First-principles data

PBEsol+DMFT run on HfNb₂Ga₂ intermetallic (P4/mbm) finished: electronic specific-heat coefficient γ = 7.895 mJ/(mol K²)
PBEsol+DMFT run on WCr2, (001) film, about 13 Å thick, with Mo for the outermost Cr finished: electronic specific-heat coefficient γ = 5.841 mJ/(mol K²)
PBEsol+DMFT run on Rh₃NiAl₆ intermetallic (Amm2) finished: electronic specific-heat coefficient γ = 10.58 mJ/(mol K²)
PBEsol+DMFT run on ZrNbFe₂P₂ (zirconium niobium iron phosphide) (Pmn2₁), +1.5% shear strain between [001] and [010] finished: electronic specific-heat coefficient γ = 9.654 mJ/(mol K²)
PBEsol+DMFT run on Co5Ga (Cmmm) finished: electronic specific-heat coefficient γ = 68.10 mJ/(mol K²)
PBEsol+DMFT run on La₂Co₂GeSi (P4mm) finished: electronic specific-heat coefficient γ = 26.268 mJ/(mol K²)
PBEsol+DMFT run on YNiB₂ (yttrium nickel boride) (Amm2), at 6 GPa finished: electronic specific-heat coefficient γ = 7.104 mJ/(mol K²)
PBEsol+DMFT run on FeCo₃ intermetallic (P3̄m1) finished: electronic specific-heat coefficient γ = 42.08 mJ/(mol K²)
PBEsol+DMFT run on vanadium monosulfide (VS) (Pnma) finished: electronic specific-heat coefficient γ = 7.646 mJ/(mol K²)
PBEsol+DMFT run on Mg₃RhGa₂ intermetallic (Immm) finished: electronic specific-heat coefficient γ = 6.330 mJ/(mol K²)
PBEsol+DMFT run on Zr₃NbTi₂Ge₄ (zirconium niobium titanium germanide) (Amm2), +1.6% biaxial strain in the (100) plane, other dimensions held finished: electronic specific-heat coefficient γ = 23.07 mJ/(mol K²)
PBEsol+DMFT run on Co₆N (cobalt nitride) (P3̄1m) finished: electronic specific-heat coefficient γ = 125.16 mJ/(mol K²)
PBEsol+DMFT run on VW (Cmmm), (100) surface, 10.7 Å film finished: electronic specific-heat coefficient γ = 14.634 mJ/(mol K²)
PBEsol+DMFT run on CoPt intermetallic (P4/nmm) finished: electronic specific-heat coefficient γ = 42.80 mJ/(mol K²)
PBEsol+DMFT run on Ni₇Pd₂ intermetallic (P3̄1m) finished: electronic specific-heat coefficient γ = 219.51 mJ/(mol K²)
PBEsol+DMFT run on Co₄NiAl₃ intermetallic (Cmmm) finished: electronic specific-heat coefficient γ = 39.784 mJ/(mol K²)
PBEsol+DMFT run on NbIr5 (P2/m) finished: electronic specific-heat coefficient γ = 8.982 mJ/(mol K²)
PBEsol+DMFT run on FeCo3B4 (Cmc21) finished: electronic specific-heat coefficient γ = 24.696 mJ/(mol K²)
PBEsol+DMFT run on HfTiTa₂Cr₂ intermetallic (C2/m) finished: electronic specific-heat coefficient γ = 16.632 mJ/(mol K²)
PBEsol+DMFT run on PtTi₂Se₂Te₄ (P6̄m2) finished: electronic specific-heat coefficient γ = 12.789 mJ/(mol K²)
PBEsol+DMFT run on Sr₂MoO₄ (strontium molybdenum oxide) (Fmmm) finished: electronic specific-heat coefficient γ = 12.285 mJ/(mol K²) [observed: Sr2MoO4 (I4/mmm): Sommerfeld coefficient = 11.97 mJ/(mol K²) (below 10 K, by heat-pulse calorimetry, on a polycrystal)]
PBEsol+DMFT run on Cd₂LaRh intermetallic (Cmcm), +2% uniaxial strain along [010] finished: electronic specific-heat coefficient γ = 5.772 mJ/(mol K²)
PBEsol+DMFT run on palladium disulfide (PdS2) (Pnnm), +1.2% biaxial strain in the (100) plane finished: electronic specific-heat coefficient γ = 4.458 mJ/(mol K²)
PBEsol+DMFT run on dimolybdenum carbide (Mo2C) (Pnnm) finished: electronic specific-heat coefficient γ = 4.710 mJ/(mol K²) [observed: Mo2C (Pbcn): Sommerfeld coefficient = 5.61 mJ/(mol K²) (at a low temperature, from the heat capacity, on a polycrystal)]